r2SCAN+rVV10 gives C36H16F10O2 in P-1 a volume of 10 Å3/atom.
r²SCAN gives Ti$_4$Pt$_2$B$_9$ in No. 156 a volume of 9 Å3/atom.
MS-PBEl predicts that LaMn2AlGaSi in P4mm (remark: doubtful: it relaxed to a cell whose proportions differ from the given one's by over 8%) has a volume of 19 Å3/atom.
HSE predicts that α-CW$_2$ in No. 164 has a volume of 12 Å3/atom.
r²SCAN predicts that Zn2SnSiAs4 in I-42m (+1.6% biaxial strain in the (001) plane) has a volume of 24 Å3/atom.
GGA-PBEsol gives Ag$_4$InGa in No. 63 (-1% (100) biaxial strain) a volume of 17 Å3/atom.
r²SCAN predicts that K$_4$CdBi$_2$ in No. 166 has a volume of 47 Å3/atom.
r²SCAN gives MgCdHg$_2$S$_4$ in No. 6 a volume of 25 Å3/atom.
HSE predicts that Cu$_6$TaVS$_8$ in No. 115 has a volume of 21 Å3/atom.
DFT-LDA gives InSb$_3$SeTe$_5$ in No. 160 a volume of 30 Å3/atom.
As measured, AlBr3 (P21/c) has a volume of 33.86 Å³/atom (diffraction). rev-vdW-DF2 gives AlBr$_3$ (aluminum bromide) in No. 14 a volume of 32 Å3/atom.
GGA-PBEsol gives Y$_2$Ag$_2$In$_3$ in No. 12 a volume of 23 Å3/atom.